Calculated properties

* Cs3Hg2SnBi in P21/m: r²SCAN average volume per atom 46.6 A^3/atom
* BaCa2Pt7B2 in R-3m: r²SCAN average volume per atom 17.2 A^3/atom
* Ru2B3 in P63/mmc: PET-MAD-S 1.6 (machine-learned potential) average volume per atom 9.4 A^3/atom [observed: volume = 9.36 Å³/atom (diffraction)]
* La6CuGa5 in No. 65: r²SCAN average volume per atom 26.6 A^3/atom
* Y3Pd5 in Cmcm: r²SCAN average volume per atom 19.6 A^3/atom
* Al4PAs2Sb in R3m: PET-OMAD-S (machine-learned potential) average volume per atom 23.6 A^3/atom
* NdRh2B2C in No. 139: r²SCAN average volume per atom 12.7 A^3/atom
* Ga2NP in R3m, +2% uniaxial strain along [1-100]: PET-MAD-S 1.6 (machine-learned potential) average volume per atom 15.8 A^3/atom
* ordered Ga0.25Al0.75As0.75Sb0.25 in No. 8, -1.5% (100) biaxial strain: SevenNet-l3i5 (machine-learned potential) average volume per atom 24.7 A^3/atom
* PdAg8 in I4/mmm: r²SCAN average volume per atom 17.0 A^3/atom
* CsSbO3 in No. 148: r²SCAN average volume per atom 20.0 A^3/atom
* orthorhombic PdSe2 in Pbca: HSEsol average volume per atom 22.2 A^3/atom [observed: volume = 21.20 Å³/atom (diffraction)]